[r²SCAN] Ni2Co3RuSi4 (P2/m) (remark: doubtful: the cell and its end members may not have kept one structure): ΔH_mix relative to NiCo2Si2 (Pmma) and NiRu2Si2 (Pmma) = 4.534 meV atom⁻¹
[GGA-PBEsol] magnesium tin nitride (MgSnN2) (Cm, #8): m_e* = 0.11 m0
[HSE] K2Ni(H2P2O7)2·2H2O(100) surface (P-1, #2), terminated by H (out of HO), with O (out of HO) and K beneath, from the bulk band edges: surface electron affinity = 1.06 eV
[HSE] BaCaCr2O8 (P-3m1): computed band gap = 4.19 eV
[SevenNet-0 (machine-learned potential)] Cu2AlBS4 (I-4), +1.6% biaxial strain in the (001) plane, other dimensions held: lowest q = 0 optical phonon frequency ν_opt (minus sign if imaginary) = 81.53 cm-1
[r²SCAN+rVV10 with HSE06 band edges] I4/mmm NbGa3(101) on P63/mmc BN(0001) (remark: this method failed a lab check: a barrier's change between two metals on one substrate): n-SBH = 2.74 eV, p-SBH = 2.77 eV
[r²SCAN] As2O4V (P42/mbc, #135): modulus of rigidity = 29 GPa, modulus of elasticity in tension = 77 GPa
[r²SCAN] BaInRhZn (R3m, #160): absorption cross section per unit volume of a small sphere in water from 400 to 700 nm = 25 μm²/μm³, absorption cross section per unit volume of a small sphere in water from 700 to 1350 nm = 5.0 μm²/μm³
[SG4] OsB (P-6m2): DOS within ~0.2 eV of E_F = 0.265 states/eV per atom, mean carrier speed at the Fermi energy = 7.428 10⁵ m/s
[r²SCAN with HSE06 band edges] kesterite CZTS, zinc vacancy (VZn), in the growth that favours it most (remark: further charges may be stable): defect formation enthalpy with the Fermi energy at midgap = 1.32 eV
[HSE] Ca4N2ClI (R-3m): V/N = 20.9 Å^3/atom
[r²SCAN+rVV10] amorphous Si33Sr29B21Al17 oxide (remark: a learned potential made the glass): density (d) = 3.124 g/cm^3, modulus of elasticity in tension = 60.5 GPa, mean coordination of the cations = 4.68, mean bond length = 2.033 Å, energy of formation = -3.08 eV atom⁻¹
[r²SCAN] GeRh2Ta (I4/mmm, #139): average interband dielectric loss factor ε″ over the 800–2500 nm band = 27
[r²SCAN+rVV10] cubic SiC2N4(110) deposited on orthorhombic HfGeTe4(010): ideal work of separation = 0.373 J/m^2, shortest distance across the interface = 2.30 Å, interface dipole (ID) = 0.277 eV
[GGA-PBEsol] Ba2LaNbO6 (I4/m, #87): lowest q = 0 optical phonon frequency ν_opt (minus sign if imaginary) = -51.77 cm-1
[r²SCAN+rVV10] C8H12N6O4 (P21/c, #14): E_hull = 192 meV atom⁻¹, E_coh = 4.68 eV atom⁻¹, theoretical density = 1.53 g/cm^3
[r²SCAN+rVV10] rhombohedral nickel subsulfide (01-12) deposited on tetragonal lithium cyanamide (101): shortest distance across the interface = 2.01 Å, interface dipole (ID) = 1.82 eV
[r²SCAN's bands fitted to HSE06's (with spin-orbit coupling)] lithium arsenide (Li3As) (P63/mmc, #194): input bandgap (HSE06+SOC) = 0.91 eV
[r²SCAN] In2SiTe (I-42d): ordinary refractive index = 3.444, refractive index for light polarized along the c axis = 3.433
[r²SCAN] CaN6Y2Zr3 (C2/m, #12): plasma frequency ω_p = 5.02 eV, RMS Fermi velocity = 8.07 ×10⁵ m/s, product of electrical resistivity ρ and carrier mean free path λ = 16.2 ×10⁻¹⁶ Ω m², minimum plasma frequency = 4.88 eV, maximum plasma frequency = 5.14 eV, resistivity scaling figure of merit ρλ for the best axis = 15.2 ×10⁻¹⁶ Ω m²
[r²SCAN] AgMn3Pd4 (Pmmm, #47): total magnetic moment per atom = 0.58 μ_B/atom
[HSE] Ag2CsSc3Se6 (C2/m, #12): computed minimum vertical gap between the valence and conduction bands = 1.97 eV, computed energy gap including spin-orbit interaction = 1.70 eV, computed minimum direct band gap with spin-orbit coupling = 1.93 eV
[r²SCAN] ThPdIn (P-62m): interband imaginary permittivity ε″ at 0.5 eV = 33, interband imaginary permittivity ε″ at 0.75 eV = 35, interband imaginary permittivity ε″ at 1 eV = 40, interband imaginary permittivity ε″ at 1.25 eV = 38, interband imaginary permittivity ε″ at 1.5 eV = 30, interband imaginary permittivity ε″ at 2 eV = 27
[HSE06+SOC] Ag2CuTaTe4 (P-42m, #111): intrinsic σ/τ along the a axis at 900 K = 0.00036 ×10¹⁸ per Ω m s, intrinsic c-axis conductivity normalised by the relaxation time τ at 900 K = 0.00025 ×10¹⁸ per Ω m s
[r²SCAN+U] B2BaFeO6 (P-1, #2): band gap pressure coefficient = 5.2 meV/GPa, computed band gap volume deformation potential = -0.46 eV, computed direct-gap volume deformation potential a_V = -1.05 eV, d ln M/d ln V = 0.55, B = 88.3 GPa
[r²SCAN+rVV10] C6H8N2O2S (P-1, #2): enthalpy of formation = -0.25 eV atom⁻¹
[HSE] Cu2O5S2Sc2Sr3 (I4/mmm, #139), on the r2SCAN structure: computed band gap = 3.09 eV; vs observed: optical gap = 3.1 eV (at an unstated temperature)
[r²SCAN+rVV10] BiK2Rb4Sb (P-6m2, #187): Bi-site V_zz = 8.29 ×10²¹ V/m², asymmetry parameter η of the Bi EFG tensor = 0.00, magnitude of the Bi quadrupole coupling constant = 84.6 MHz, highest zero-field quadrupole resonance frequency of the Bi nuclei = 14.1 MHz, Sb-site V_zz = 2.42 ×10²¹ V/m², asymmetry parameter η of the Sb EFG tensor = 0.00
[HSE] CaMgSe2 (R-3m, #166): computed minimum vertical gap between the valence and conduction bands = 3.61 eV, computed energy gap including spin-orbit interaction = 3.25 eV, computed minimum direct band gap with spin-orbit coupling = 3.50 eV
[GGA-PBEsol] PtRh3(0001) surface (P63/mmc, #194), 4.4 Å film: surface energy = 2.11 J/m^2
[r²SCAN] CuGeTi (Pnma, #62): one-dimensional rms displacement of Ti atoms at 0 K = 0.043 Å, one-dimensional rms displacement of Cu atoms at 0 K = 0.043 Å, one-dimensional rms displacement of Ge atoms at 0 K = 0.038 Å
[r²SCAN+D4] Hf2Se3S3 (Pm): phononic thermal conductivity κ_ph parallel to the crystallographic a axis at 300 K from the BTE at the r2SCAN level = 6.91 W/(m·K), b-axis lattice thermal conductivity at 300 K from the Boltzmann transport equation with r2SCAN = 16.48 W/(m·K), c-axis lattice thermal conductivity at 300 K from the Boltzmann transport equation with r2SCAN = 0.98 W/(m·K), four-phonon (4ph) share of scattering among the phonons responsible for heat transport at 300 K from the Peierls–Boltzmann equation in r2SCAN = 6.6 %, κ-weighted median phonon MFP (r2SCAN, BTE, 300 K) = 72.8 nm, isotopically pure average lattice thermal conductivity at 300 K (r2SCAN, BTE) = 8.21 W/(m·K)